DFT results

- SnGeP2 (I-42d): DFT-HSE06 theoretical band gap Eg 0.00 eV
- LiCu3TiSe4 (P-43m): DFT-HSE06 theoretical band gap Eg 2.21 eV; vs measured: band gap = 1.86 eV (powder, diffuse reflectance)
- Al3GaP4S12Se4 (P1), +1% biaxial strain in the (001) plane, other dimensions held: DFT-r2SCAN theoretical band gap Eg 2.44 eV
- orthorhombic Sn4S3Te (Amm2, no. 38), +1.6% biaxial strain in the (100) plane: DFT-HSE06 theoretical band gap Eg 0.17 eV
- tetragonal Ta2IrPtCu2Al2 (P-4m2, no. 115): HISS theoretical band gap Eg 0.00 eV
- EuI2 (Pnma): DFT-HSE06 theoretical band gap Eg 3.47 eV
- rhombohedral Ti5Sn2C3 (titanium tin carbide) (R-3m, no. 166): DFT-r2SCAN theoretical band gap Eg 0.00 eV
- triclinic C2ClNO (P-1, no. 2): HSE06+D3(BJ) theoretical band gap Eg 5.13 eV
- Ca5As3H (P63/mcm): DFT-HSE06 theoretical band gap Eg 1.09 eV
- trigonal InGa7Te2Se6 (P3m1, no. 156), +1.6% biaxial strain in the (0001) plane: rev-vdW-DF2 theoretical band gap Eg 0.00 eV
- TiW3 (Fm-3m), (110) surface, 4.4 Å film: DFT-HSE06 theoretical band gap Eg 0.00 eV
- ThSi2-type barium digermanide (I4_1/amd, no. 141): AM05 theoretical band gap Eg 0.00 eV; vs measured: BaGe2 (orthorhombic, Pnma): band gap = 1.0 eV
- rhombohedral In3AlAs3Sb (R3m, no. 160): HISS+SOC (remark: doubtful: so small a gap may close between the k-points) theoretical band gap Eg 0.05 eV
- monoclinic Ra4S3O (C2/m, no. 12): DFT-HSE06 theoretical band gap Eg 2.97 eV
- orthorhombic Co-Pt-Ni compound Co4Pt3Ni (Immm, no. 71), (010) facet, 7.5 Å film: DFT-PBEsol theoretical band gap Eg 0.00 eV
- Sc3BiSb2 (C2/c): r2SCAN+rVV10 theoretical band gap Eg 0.00 eV